Computed values

At the r²SCAN+rVV10 level, C10H2Ag4O8 (P2_1/c, No. 14) shows a formation energy of -0.51 eV per atom. At the PET-OMAD-S (machine-learned potential) level, B5N3PAs (Imm2, No. 44) (+1.5% shear deformation between [001] and [100]) shows a lowest optical phonon at the zone centre (negative if imaginary) of 154.2 cm⁻¹. At the r²SCAN+rVV10 level, Ag2GeTe3 (Cmc2_1, No. 36) shows a mean Bader charge (Ag) of 0.14 e, a mean Bader charge (Ge) of 0.45 e and a mean Bader charge (Te) of -0.24 e. According to r²SCAN+rVV10 and r²SCAN, BaMg2Sb2 (P-3m1) has a strongest Raman line of 73 cm-1, a strongest Raman line percent of area of 64, a strongest Raman line efficiency of 2200 ×10⁻⁹ per cm per sr, a total Raman efficiency of 3400 ×10⁻⁹ per cm per sr and a mean electronic permittivity of 8.78. Experiment gives C12H10Cl2HgN2O4 (P-1) a = 3.83, b = 6.563, c = 14.583 Å (single crystal, 298 K, single-crystal X-ray diffraction, on the paper's own axes). At the r²SCAN+D3(BJ) level, C12H10Cl2HgN2O4 (P-1, No. 2) shows a lattice constant a of 3.756 Å, a lattice constant b of 6.474 Å, a lattice constant c of 14.39 Å, a density of 2.522 g/cm³ and a mean distance to the nearest neighbour of 1.271 Å. According to DFT-PBEsol, Al5CoTaTi3 (P4mm, No. 99) has a density of states within about 0.2 eV of the Fermi level of 0.715 states/eV per atom. According to DFT-r2SCAN, LaCo2GeP (I4mm) has a quadrupole coupling size (Co) of 25.8 MHz, a highest NQR line (Co) of 5.40 MHz, a field gradient Vzz (Ge) of 10.9 ×10²¹ V/m², a field gradient's asymmetry (Ge) of 0.00, a quadrupole coupling size (Ge) of 51.6 MHz and a highest NQR line (Ge) of 8.59 MHz. According to DFT-r2SCAN, AuAgLa (Immm, No. 71) has a theoretical band gap of 0.00 eV. According to DFT-r2SCAN, PbGaO(BO3) (Pnma) (at 300 K) has a cubic forces at classical thermal displacements percent of harmonic of 13, a four phonon percent of heat carrying phonons scattering of 6 and a tunnelling percent of conductivity of 10. According to DFT-r2SCAN, a (0001) slab of ZnPdPr (P-62m, No. 189) (outermost layer Pd2Zn3, subsurface Pr3Pd and, on the other side, outermost layer Pr3Pd, subsurface Pd2Zn3) has a mean surface energy of 1.19 J/m² and a mean tensile surface stress averaged over directions of 0.7 N/m. At the DFT-r2SCAN level, ε-SnAg3 (Pmmn, No. 59) shows a bulk modulus of 90 GPa. At the r²SCAN with HSE06 band edges level, a Mo-on-As substitution (MoAs) in titanium pyroarsenate (C2/c, No. 15) (remark: further charges may be stable) shows a unpaired electrons (charge +1) of 0.00, a unpaired electrons (charge 0) of 1, a unpaired electrons (charge -2) of 1 and a unpaired electrons (charge -3) of 0.00.